Ga2GeSe in I-42d (pH: 7) was studied in a Pourbaix diagram (r²SCAN, with tabulated energies of ions and oxides), where its driving force to decompose in water at pH 7 and 1.23 V equals 4.41 eV per atom, its share of its atoms other than O and H that dissolve or leave as gas at pH 7 and 1.23 V equals 50 % and its volume of the solids with oxygen that it turns into at pH 7 and 1.23 V, over its own equals 0.6.